With r2SCAN+rVV10, we obtain for ordered CaAs0.5P0.5 (space group R3m) a ΔEf of -1.20 eV/atom.

With PBEsol, we obtain for Sn2TbZn (space group P4/nmm) a wavenumber of the lowest-lying optical phonon at the Brillouin zone centre (negative if imaginary) of 58.53 1/cm.

Calculations on the (0001) face of alpha-germanium(II) telluride with r2SCAN (remark: may be polar) yield a surface energy σ of 0.25 J m-2.

Calculations on Fe2Ni9Ir (space group P4/mmm) with r2SCAN yield a main component Vzz of the EFG tensor at Fe of -0.93 ×10²¹ V/m² and a ηQ(Fe) of 0.00.

With PBEsol, we obtain for RbAgPtF6 (space group P312) a Voigt–Reuss–Hill shear modulus of 7.43 GPa, a VRH Young's modulus of 20.06 GPa, a C11 of 44.70 GPa, a C12 of 32.29 GPa and a C13 of 15.14 GPa.

Calculations on BaNiGa (space group C2/m) with r2SCAN+rVV10 yield a real part of the dielectric function at 633 nm of -3.0 and an imaginary dielectric function ε2(633 nm) of 13.

With rigid-ion Morse (force field), we obtain for MgO4Sc2 (space group Cmcm) a wavenumber of the lowest-lying optical phonon at the Brillouin zone centre (negative if imaginary) of -25.68 1/cm.

With HSE06, we obtain for GeO3Sc (space group P-31m) a calculated Eg of 4.32 eV.

Calculations on a thin (110)-oriented layer of AlMnPt2 (about 12 Å thick, with In for the outermost Al) with PBEsol yield an average nearest-neighbor distance of 2.601 angstrom, a vertical height h between the lowest and highest atoms of 11.34 angstrom and a distance from a substituted site to the nearest host atom in the film of 2.733 angstrom.

Calculations on AuFrTl2 (space group Cmcm) with r2SCAN yield a ħω_p of 3.60 eV, a r.m.s. Fermi speed of 5.17 ×10⁵ m/s, a ρ0 × λ of 20.7 ×10⁻¹⁶ Ω m², a lowest plasma frequency ωp of 2.11 eV, a maximum Drude plasma frequency of 4.23 eV and a best-axis ρλ of 14.7 ×10⁻¹⁶ Ω m².

With r2SCAN, we obtain for 151Eu Mössbauer spectroscopy of CrEuF5 (space group P21/c) a Eu Mössbauer isomer shift with respect to EuF3 of -10.3 mm/s.

With r2SCAN, we obtain for N5Ta4 (space group I4/m) (remark: metallic, and in good metals electrons carry most of the heat) an electronic thermal conductivity from the Wiedemann–Franz law at room temperature of 9.4 W/(m·K), a B/G ratio of 1.72, a P-wave velocity VP of 6.51 km/s, a transverse wave speed cT of 3.72 km/s, a Debye velocity of 4.14 km/s, a characteristic Debye temperature Θ of 551 K and a minimum lattice thermal conductivity of 1.6 W/(m·K).

With r2SCAN+rVV10, we obtain for Br2FTl (space group C2/m) (remark: has imaginary modes; without LO-TO splitting) a highest optical phonon frequency at Γ of 359 1/cm.

With r2SCAN with HSE06 band edges, we obtain for substitutional carbon on the nitrogen site (C_N) in B5IMg8N10 (space group Imma) (site 16j at 0.14 0.12 0.1) an E(0/−1) - E_VBM of 2.09 eV and an E_CBM - E(0/−1) of 1.84 eV.

With HSE06, we obtain for Lu(HSeO3)(SeO3)·2H2O (space group P212121) a calculated lowest direct bandgap of 6.26 eV and a calculated band gap including spin-orbit coupling of 6.10 eV.

Calculations on mobile holes (h⁺) in NiP2Se6 (space group C2) with r2SCAN + SOC (remark: The undoped crystal's own electrons and holes change the coefficient by 10 μV/K or more up to 10¹⁸ per cm³ at 300 K, up to 10²⁰ at 600 K and up to 10²¹ at 900 K, and the second set's often at heavier doping and lower temperature too. Those values, of which some even have their sign reversed, hang on the gap, and on giving electrons and holes the same relaxation time. r2SCAN usually makes a gap too narrow. HSE06 gives these bands a gap of 0.56 eV) yield a maximum power factor divided by relaxation time at room temperature with a Seebeck coefficient magnitude of at least 100 μV/K of 8.1 ×10¹⁰ W/(m K² s).

Calculations on Ga4NiPtY2 (space group Amm2) with r2SCAN yield a number of electrons in occupied 4d states per Y atom of 2.1, a centroid of the occupied Y 4d PDOS (EF = 0) of -2.60 eV, a number of electrons in occupied 3d states per Ni atom of 8.8, a centroid of the occupied Ni 3d PDOS (EF = 0) of -1.81 eV, a number of electrons in occupied 5d states per Pt atom of 8.9 and a centroid of the occupied Pt 5d PDOS (EF = 0) of -3.87 eV.

With PBEsol, we obtain for Zr6GaSi (space group P-6m2) (remark: doubtful: the cell is unstable against strain in DFT) a C11 of 100.3 GPa, a C12 of 166.2 GPa, a C13 of 74.89 GPa, a C33 of 195.2 GPa and a C44 of 50.40 GPa.

With r2SCAN, we obtain for Ga2Mg8Ni (space group C2/m) an elastic stiffness constant C46 of -3.0 GPa.

With r2SCAN, we obtain for BiCuMo2O8 (space group P1) (remark: signs depend on the cell's orientation) a piezoelectric matrix element e21 (stress-charge form) of -0.37 C/m2, a piezoelectric matrix element e22 (stress-charge form) of -0.11 C/m2, a piezoelectric matrix element e23 (stress-charge form) of -0.53 C/m2, a piezoelectric matrix element e24 (stress-charge form) of -0.26 C/m2, a piezoelectric matrix element e25 (stress-charge form) of -0.21 C/m2 and a piezoelectric matrix element e26 (stress-charge form) of -0.33 C/m2.

With rMGGAC, we obtain for MgGa2Se4 (magnesium gallium selenide) (space group P-42m) (remark: doubtful: the run may have ended in a false, metastable or unconverged electronic or spin state) a calculated Eg of 2.72 eV. Measurements on MgGa2Se4 (defect chalcopyrite-like, tetragonal, I-4) find a band gap of 2.96 eV (powder, 300 K, UV-Vis-NIR diffuse reflectance).

Calculations on H6ILi (space group Immm) with r2SCAN+rVV10 yield an in-plane conduction-band effective mass of 0.83 m₀, a m*_DOS (electrons) of 4.1 m₀, an effective conduction band density of states (300 K) of 2.1e+20 cm⁻³, an energy separation between the two lowest conduction bands of 0.54 eV, a hole effective mass of 2.0 m₀ and a hole effective mass parallel to the layers of 1.4 m₀.

With LDA+U, we obtain for MnSe2Zn (space group P-4m2) a net magnetic moment μ of 0.00 μB/atom.

With r2SCAN+rVV10, we obtain for MnNi2Te3 (space group P21/m) a number of electrons in occupied 3d states per Ni atom of 8.9, a centroid of the occupied Ni 3d PDOS (EF = 0) of -2.01 eV, a number of electrons in occupied 3d states per Mn atom of 5.6, a centroid of the occupied Mn 3d PDOS (EF = 0) of -3.06 eV, a number of electrons in occupied 5s states per Te atom of 1.9 and a centroid of the occupied Te 5s PDOS (EF = 0) of -11.67 eV.